Simulation summary

N-wollastonite (YSiO2N) (space group C2/c) was studied in PBEsol ΔSCF, scaled to measurement, where its predicted lowest Ce³⁺ 4f → 5d excitation energy equals 3.45 eV.
KGdSiS4 (space group P21/m) was studied in r2SCAN+U ΔSCF, scaled to measurement, where its predicted lowest Ce³⁺ 4f → 5d excitation energy equals 2.94 eV.
Within r2SCAN+U ΔSCF, scaled to measurement, Li3YI6 (lithium yttrium iodide) (space group C2) is found to have a predicted lowest Ce³⁺ 4f → 5d excitation energy of 3.15 eV.
Within r2SCAN+U ΔSCF, scaled to measurement, Gd3Si2O8Br (space group Ima2) is found to have a predicted lowest Ce³⁺ 4f → 5d excitation energy of 3.64 eV.